Computed values

ordered LaRh$_2$Ge$_{1.5}$Si$_{0.5}$ (#115)
functional: r²SCAN
permittivity at 633 nm (ε1): -1.7
permittivity at 633 nm (ε2): 13

LaZr$_2$Zn (#123)
functional: r²SCAN+D3(BJ)-ATM
density of states within about 0.2 eV of the Fermi level: 0.632 states/eV per atom
mean Fermi velocity: 3.567 10⁵ m/s

Co$_4$NiPtAl$_6$ (#12)
functional: PBEsol+DMFT
largest lasting moment of a d shell in the paramagnet: 0.344 μB
largest instantaneous moment of a d shell: 1.345 μB
mass enhancement of the quasiparticles: 1.583

Ba2SrReO6 (R-3)
functional: r²SCAN
magnetic moment: 0.1 μB/atom

SrPdPt$_2$Ga$_4$ (#166)
functional: r²SCAN
interband ε2 (0.5 eV): 46
interband ε2 (0.75 eV): 54
interband ε2 (1 eV): 38
interband ε2 (1.25 eV): 24
interband ε2 (1.5 eV): 18
interband ε2 (2 eV): 12

V2SnPt2S10 (Cm), on the lattice of V2SnPt2Se10
functional: PBEsol+DMFT
largest lasting moment of a d shell in the paramagnet: 1.444 μB
largest instantaneous moment of a d shell: 2.106 μB
mass enhancement of the quasiparticles: 2.405

SrPtIn$_2$ (#63)
functional: r²SCAN
density: 8.66 g/cm³
energy above competing phases: -33 meV/atom
cohesive energy: 3.86 eV/atom
states at Fermi level: 0.41 per eV per atom

Ag$_4$Sn$_3$Se$_8$ (#166), neutral Se-site vacancy (4-fold site), 30-atom cell
functional: r²SCAN
mean outward shift of the defect site's first shell of neighbours: 0.032 Å
largest shift of a host atom: 0.239 Å

Bi$_2$MgSnO$_6$ (#146)
functional: HSEsol
remark: without LO-TO splitting
highest zone-center phonon: 683 cm-1

Np2Mo3Si4 (P21/c)
functional: r²SCAN
states at Fermi level with spin-orbit coupling: 0.55 per eV per atom

Y$_5$Ag$_2$Ga$_2$ (#64)
functional: r²SCAN
states at the Fermi level: 0.74 per eV per atom

Ni2(SeO3)F2 (Pnma)
functional: r²SCAN+U shifted to the HSE06 gap
onset of direct absorption at 1 per μm: 5.33 eV
theoretical onset above band gap: 0.33 eV
onset of direct absorption at 10 per μm: 5.50 eV
direct absorption at 589 nm: 0.00 per μm
efficiency of an ideal solar cell 0.5 μm thick by direct absorption: 0.0 %

Cs$_2$ZrW$_3$O$_{12}$ (#5)
functional: HSE
theoretical band gap: 4.4 eV
experimental value: CsZr0.5W1.5O6 (alloy, Fd-3m): band gap 3.5 eV (diffuse reflectance)

LaRhZn (#12)
functional: r²SCAN
absorption of a small sphere in water (400 to 700 nm): 15 μm²/μm³
absorption of a small sphere in water (700 to 1350 nm): 5.8 μm²/μm³

amorphous Zr54Y46 oxynitride with 5% N
functional: r²SCAN+rVV10
remark: a learned potential made the glass
Cahill-Pohl minimum thermal conductivity at 300 K: 1.0 W/(m K)
Cahill-Pohl minimum thermal conductivity at high temperature: 1.2 W/(m K)
longitudinal speed of sound: 5.84 km/s
transverse speed of sound: 3.02 km/s

Ba$_3$Ta$_2$S$_8$ (#10)
functional: r²SCAN+rVV10
shear modulus: 20.0 GPa
Young's modulus: 52.6 GPa
Poisson ratio: 0.32
density: 5.25 g/cm³
hydrostatic bulk modulus: 47.2 GPa
universal anisotropy index: 1.2

La$_2$YPd$_4$Ge$_3$ (#115)
functional: r²SCAN
width of hyperbolic range: 0.00 eV
mean interband ε2 from 800 to 2500 nm: 26

CuAl2-type Ta2Ni (I4/mcm), +2% biaxial strain in the (100) plane, other dimensions held
functional: r²SCAN+SOC
density of states within about 0.2 eV of the Fermi level: 0.881 states/eV per atom
energy relative to the unstrained cell: 19.06 meV/atom
mean in-plane stress, positive in tension: 9.540 GPa

C$_{14}$H$_{14}$N$_4$O$_3$S (#4)
functional: r²SCAN+rVV10 shifted to the HSE06 gap
onset of direct absorption at 1 per μm: 3.89 eV
theoretical onset above band gap: 0.15 eV
onset of direct absorption at 10 per μm: 4.18 eV
direct absorption at 589 nm: 0.00 per μm
efficiency of an ideal solar cell 0.5 μm thick by direct absorption: 0.2 %

MgGe$_{30}$TcTe$_{32}$ (#8)
functional: r²SCAN+rVV10
largest atomic moment: 3.39 μB
magnetisation: 0.00 T
lead of parallel spins over the best other order: -86 meV per magnetic atom

BaPdSiGe2 (I4mm), +3% biaxial strain in the (100) plane, other dimensions held
functional: HSE
density of states within about 0.2 eV of the Fermi level: 0.342 states/eV per atom
energy relative to the unstrained cell: 18.97 meV/atom
mean in-plane stress, positive in tension: 4.517 GPa

CH$_3$NH$_3$AsO$_2$·H$_2$O(001) (#4), terminated by H (out of 3 H), with O beneath, from the bulk band edges
functional: r²SCAN+rVV10
surface ionization energy: 5.5 eV

Cu$_3$Si$_2$GeP$_6$ (#5)
functional: SevenNet-l3i5 (machine-learned potential)
bulk modulus: 89 GPa

CaMg6NiO8 (P4/mmm), at 600 K
functional: r²SCAN+U
median free path (heat carriers): 40 nm
median speed (heat carriers): 5.3 km/s
median lifetime (heat carriers): 8.2 ps